{"formula": "triclinic lithium calcium cerium bromide (Li2CaCeBr8)", "sg": "P-1, No. 2", "xc": "r²SCAN+SOC", "spin-splitting energy ΔE (VB) [meV]": 0.00, "spin-splitting coefficient αVB [eV Å]": 0.00, "conduction-band spin splitting Δc [meV]": 0.00, "k-linear conduction-band spin-splitting coefficient [eV Å]": 0.00}
{"formula": "monoclinic titanium vanadium oxide (Ti2VO5)", "sg": "C2/c, No. 15", "xc": "r²SCAN+U shifted to the HSE06 gap", "n (λ = 589 nm, E at 6° to b)": 1.81, "refractive index (589 nm, nearly ⊥ bc plane)": 2.52, "refractive index at 589 nm at 10° to the c axis": 2.36}
{"formula": "rhodium palladium arsenide (RhPdAs)", "case": "(100) slab, around 8 Å in thickness, indices relative to the ordered structure's axes", "xc": "HSE06 hybrid DFT", "vacuum work function [eV]": 4.61}
{"formula": "monoclinic K2HfF4Cl2", "sg": "C2/m, No. 12", "xc": "DFT (PBEsol)", "calculated band gap [eV]": 5.72}
{"formula": "ZnSe(110)/CdTe(110)", "xc": "r²SCAN+rVV10", "work of interfacial separation [J/m^2]": 0.15, "shortest distance across the interface [Å]": 2.74, "potential step due to the interface dipole [eV]": 0.24}
{"formula": "tetragonal antimony telluride", "sg": "I41md, No. 109", "case": "same cell size and shape as In2Te3", "xc": "M06-SX", "calculated band gap [eV]": 0.48, "experimental value": "unstrained Sb2Te3 (tetradymite, R-3m): band gap = 0.3 eV (298 K)"}
{"formula": "rhombohedral calcium carbide (CaC6)", "sg": "R-3m, No. 166", "xc": "r2SCAN meta-GGA", "imaginary part of the interband dielectric function at 3 eV": 1.4, "imaginary part of the interband dielectric function at 5 eV": 2.0}
{"formula": "Rh3Cu", "sg": "R-3m", "case": "spin-orbit: if heavy", "xc": "r²SCAN with the coupling to phonons", "Sommerfeld coefficient γ (r2SCAN, SOC-corrected where applicable) [mJ/(mol K²)]": 15.74}
{"formula": "tetragonal intermetallic TiTaRu4Al2", "sg": "P4/mmm, No. 123", "xc": "PET-OMAD-S (machine-learned potential)", "arithmetic mean of the Voigt and Reuss shear moduli [GPa]": 114.7, "Hill-averaged Young's modulus [GPa]": 292.9, "elastic stiffness c11 [GPa]": 369.6, "elastic stiffness c12 [GPa]": 148.9, "elastic stiffness c13 [GPa]": 135.3, "elastic stiffness c33 [GPa]": 385.8}
{"formula": "hexagonal MoS2(0001)/BP(111)B", "xc": "r²SCAN+rVV10", "work of interfacial separation [J/m^2]": 0.46, "shortest distance across the interface [Å]": 3.32, "potential step due to the interface dipole [eV]": -0.32}
{"formula": "monoclinic ordered PbZr0.8Ti0.2O3", "sg": "Cm, No. 8", "xc": "r2SCAN meta-GGA", "heat of formation [eV per atom]": -2.67}
{"formula": "hexagonal intermetallic ZnIn5", "sg": "P-6m2, No. 187", "xc": "r2SCAN meta-GGA", "ωp [eV]": 8.96, "square root of the mean-square Fermi velocity [×10⁵ m/s]": 13.3, "electrical resistivity times electron MFP [×10⁻¹⁶ Ω m²]": 8.53, "lowest plasma frequency ωp [eV]": 8.49, "maximum plasma energy ħω_p [eV]": 9.19, "ρλ product along the best axis [×10⁻¹⁶ Ω m²]": 8.21}
{"formula": "orthorhombic trinickel silicide", "sg": "Pmmn, No. 59", "xc": "r2SCAN meta-GGA", "Ni 3d contribution to N(EF) in states per eV per Ni atom": 0.55, "Si 3p contribution to N(EF) in states per eV per Si atom": 0.22}
{"formula": "tetragonal intermetallic NbMnAu2", "sg": "P4/mmm, No. 123", "xc": "r2SCAN meta-GGA", "Mn quadrupolar coupling constant CQ (absolute value) [MHz]": 2.77, "highest Mn NQR frequency [MHz]": 0.830}
{"formula": "cubic manganese chromite", "sg": "Fd-3m, No. 227", "xc": "r²SCAN+U+rVV10", "calculated min. direct gap [eV]": 2.91, "experimental value": "band gap = 2.5 eV (single crystal, 10 K, optical conductivity onset from reflectivity)"}
{"formula": "tetragonal chromium platinum arsenide (CrPt5As)", "sg": "P4/mmm, No. 123", "xc": "r2SCAN meta-GGA", "minimum platinum–arsenic bond distance d_min [Å]": 2.53, "minimum chromium–platinum bond distance d_min [Å]": 2.78}
{"formula": "monoclinic mercury indium protactinium bromide (HgIn2PaBr6)", "sg": "C2, No. 5", "xc": "r²SCAN+rVV10 shifted to the HSE06 gap", "electronic contribution to the dielectric constant": 21.6, "long-wavelength birefringence": 5.148, "Δn(589 nm)": 2.055, "direct optical absorption onset E_onset at 1 μm⁻¹ [eV]": 0.60, "calculated optical absorption onset relative to Eg [eV]": 0.07}
{"formula": "C15 LuIr2", "xc": "r2SCAN meta-GGA", "transition temperature Tc calculated with μ* set to 0.10 [K]": 0.64, "transition temperature Tc calculated with μ* set to 0.16 [K]": 0.11}
{"formula": "monoclinic intermetallic MgAg2Au8", "sg": "C2/m, No. 12", "xc": "r2SCAN meta-GGA", "ωp [eV]": 6.94, "square root of the mean-square Fermi velocity [×10⁵ m/s]": 11.4, "electrical resistivity times electron MFP [×10⁻¹⁶ Ω m²]": 12.1, "lowest plasma frequency ωp [eV]": 6.61, "maximum plasma energy ħω_p [eV]": 7.12, "ρλ product along the best axis [×10⁻¹⁶ Ω m²]": 11.6}
{"formula": "cubic lithium hexafluorotitanate", "sg": "Fm-3m, No. 225", "xc": "SCAN", "threshold energy for strong absorption (10 per micrometer) [eV]": 5.614, "R at 589 nm [%]": 5.200, "n(589 nm)": 1.591, "k at 589 nm": 0.000, "n(193 nm)": 1.750, "k at 193 nm": 0.827}
{"formula": "tetragonal silver indium antimonide (Ag6InSb)", "sg": "P4/mmm, No. 123", "case": "neutral interstitial indium, vs. pure elements, 32 atoms/cell", "xc": "rVV10", "remark": "doubtful: it includes the strain energy of another functional's geometry", "ΔEf [eV]": 2.97}
{"formula": "CaVAsO6", "sg": "P312", "xc": "RPA@r²SCAN", "heat of formation [eV per atom]": -2.29}
{"formula": "Ba2Cd(BO3)2", "sg": "C2/m", "xc": "r2SCAN meta-GGA", "pressure derivative of the band gap [meV/GPa]": 63.5, "calculated V(dE_g/dV) [eV]": -5.20, "calculated direct-gap volume deformation potential aV [eV]": -5.20, "B [GPa]": 81.9}
{"formula": "hexagonal Dy3CuGeS7", "sg": "P63, No. 173", "case": "temp. 600 K", "xc": "r2SCAN meta-GGA", "median phonon mean free path for heat conduction [nm]": 20, "median group speed of heat-conducting phonon modes [km/s]": 2.4, "median relaxation time of heat-carrying phonons [ps]": 6.7}
{"formula": "hexagonal barium copper arsenide (BaCuAs)", "sg": "P63/mmc, No. 194", "xc": "r²SCAN+rVV10", "heat of formation [eV per atom]": -0.91}
{"formula": "monoclinic tantalum niobium molybdenum sulfide (Ta2NbMo2S10)", "sg": "Cm, No. 8", "case": "2D sheet, 1-layer-thick film", "xc": "rVV10", "cleavage energy [J/m^2]": 0.48}
{"formula": "C4H10N4Se2", "sg": "P-1", "case": "at 4 GPa", "xc": "vdW-DF2", "remark": "doubtful", "direction-averaged hole mass mh (harmonic mean) [m_e]": 1.553}
{"formula": "tetragonal platinum(II) oxide", "case": "conduction-band electrons", "xc": "r²SCAN+SOC", "remark": "The undoped crystal's own electrons and holes change the coefficient by 10 μV/K or more up to 10²⁰ per cm³ at 300 K, up to 10²¹ at 600 K and up to 10²¹ at 900 K, and the second set's often at heavier doping and lower temperature too. Those values, of which some even have their sign reversed, hang on the overlap, and on giving electrons and holes the same relaxation time. r2SCAN can close a real gap", "Seebeck coefficient at 300 K and a carrier concentration of 1e+18 cm⁻³ [uV/K]": 19, "Seebeck coefficient at 300 K and a carrier concentration of 1e+19 cm⁻³ [uV/K]": 16, "Seebeck coefficient at 300 K and a carrier concentration of 1e+20 cm⁻³ [uV/K]": -16, "Seebeck coefficient at 300 K and a carrier concentration of 1e+21 cm⁻³ [uV/K]": -56}
{"formula": "monoclinic cerium silver vanadium oxide (CeAgVO5)", "sg": "C2/c, No. 15", "xc": "r2SCAN meta-GGA", "energy offset between the first and second valence bands [eV]": 0.00}
{"formula": "monoclinic Pr(SO4)(OH)", "sg": "P21/c, No. 14", "xc": "r2SCAN meta-GGA", "remark": "4f levels left out", "pressure derivative of the band gap [meV/GPa]": 11.9, "calculated V(dE_g/dV) [eV]": -1.02, "B [GPa]": 85.5}
{"formula": "MgP2", "sg": "P43212", "case": "Si on P's site, site 8b at 0.2 0.72 0.44", "xc": "DD-RSH-CAM", "trap level Et − Ev (+/0) [eV]": 0.58, "donor ionization energy (+/0) [eV]": 1.83, "acceptor ionization energy (0/−) [eV]": 1.36, "trap depth Ec − Et (0/−) [eV]": 1.06}
{"formula": "monoclinic potassium palladium mercury chloride (K2PdHg2Cl8)", "sg": "C2/m, No. 12", "xc": "SCAN+rVV10", "calculated band gap [eV]": 2.13}